According to PET-OMAD-S (machine-learned potential), zinc selenide (ZnSe) (at 1 gigapascals) has a coefficient of linear expansion at 300 K averaged over the three principal axes of 6.443 ppm/K, a Grüneisen parameter at 300 K of 0.726, an isobaric heat capacity Cp at T = 300 K of 47.42 J/(mol K) and an entropy S at T = 298.15 K of 72.16 J/(mol K). Experimentally, ZnSe (F-43m) at ambient pressure has a linear thermal expansion coefficient of 7.8 10⁻⁶/K (300 K, handbook value), a Grüneisen parameter of 0.75 (high-temperature value, thermal expansion), a heat capacity of 49 J/(mol K) (300 K) and a standard entropy of 16.8 cal/(mol K) (298 K).

At the DFT-LDA level, fcc technetium (Tc) shows a coefficient of linear expansion at 300 K averaged over the three principal axes of 7.750 ppm/K, a Grüneisen parameter at 300 K of 2.687, an isobaric heat capacity Cp at T = 300 K of 25.03 J/(mol K) and an entropy S at T = 298.15 K of 34.65 J/(mol K). Experimentally, Tc (P63/mmc) has a heat capacity of 25 J/(mol K) (298.15 K). Experimentally, Tc (hcp, P63/mmc) has a linear thermal expansion coefficient of 8.06 10⁻⁶/K.

At the DFT (PBEsol) level, Ta3TiC4 in Pm-3m shows a coefficient of linear expansion at 300 K averaged over the three principal axes of 5.066 ppm/K, a Grüneisen parameter at 300 K of 1.786, an isobaric heat capacity Cp at T = 300 K of 145.92 J/(mol K) and an entropy S at T = 298.15 K of 143.44 J/(mol K).

According to PET-OMAD-S (machine-learned potential), rock-salt magnesium selenide (MgSe) has a coefficient of linear expansion at 300 K averaged over the three principal axes of 19.65 ppm/K, a Grüneisen parameter at 300 K of 1.921, an isobaric heat capacity Cp at T = 300 K of 48.76 J/(mol K) and an entropy S at T = 298.15 K of 67.56 J/(mol K). Experimentally, it has a heat capacity of 47.98 J/(mol K) (rock salt, 298 K) and a standard entropy of 62.76 J/(mol K) (rock salt, 298 K).